First-principles data

Compound  Space group  Case  Method  Remark  Effective mass of electrons [m₀]  measured
Hf2NbVO8F2  Cm, No. 8  -  r²SCAN  doubtful  1.79  -
LiNbO3-type FeScO3  R3c, No. 161  -  r²SCAN+U  -  10.00  -
HgGeF6  R-3  -  PBEsol  -  0.54  -
Ba2HfPtO6  Fm-3m, No. 225  -  TASK  doubtful  0.46  -
SrB2O4 (strontium metaborate)  Cccm, No. 66  -  r²SCAN  -  0.96  -
SeOI2  P2_1/c, No. 14  under 1 GPa  r²SCAN-L  -  0.94  -
BaSr2VF8  P2/m, No. 10  -  r²SCAN+U  -  0.63  -
Cs2KInCl4  P2/m, No. 10  -  LDA  -  0.59  -
AgFe(CO3)2  R-3, No. 148  -  r²SCAN+U  -  10.00  -
Rb3NpO4  P2/c, No. 13  -  r²SCAN  -  22.00  -
ZnCrO3  C2/c, No. 15  -  r²SCAN+U  -  6.50  -
GdHSe  P-6m2, No. 187  -  r²SCAN  -  0.44  -
Ba2NiF6  P-3m1  -  PBEsol  doubtful  4.55  -
Ba2CaCrO6  Fm-3m  -  r²SCAN  -  1.20  -
rock-salt lead(II) selenide  Fm-3m, No. 225  -  HSE06 + SOC  -  0.07  electron mass = 0.3 m_e (average weighted mass)
C7H8ClNOZn  P2_12_12_1, No. 19  -  r²SCAN+rVV10  -  3.90  -
TlPm(SeO4)2  C2/m, No. 12  -  r²SCAN  -  0.85  -
PbCd2SSe2  Cm, No. 8  using the HgCd2SSe2 cell parameters  TASK  -  0.62  -
InGaP2  Cmmm  1 + 1 superlattice  PBEsol  doubtful  0.10  InGaP2 (alloy, F-43m): electron mass = 0.092 m_e (film, optically detected cyclotron resonance)
CsMnCr(CN)6  F-43m, No. 216  -  r²SCAN  -  11.00  -
K2TcOCl5  Pnma, No. 62  -  r²SCAN+rVV10  -  4.00  -
Cs2Na2OAt2  I4/mmm, No. 139  -  PBEsol  -  0.25  -
Fe2ScOsO8  Cmmm, No. 65  -  r²SCAN+U  -  1.30  -
TeI4  I41/amd  +1.5% uniaxial strain along [001]  LDA  -  1.18  -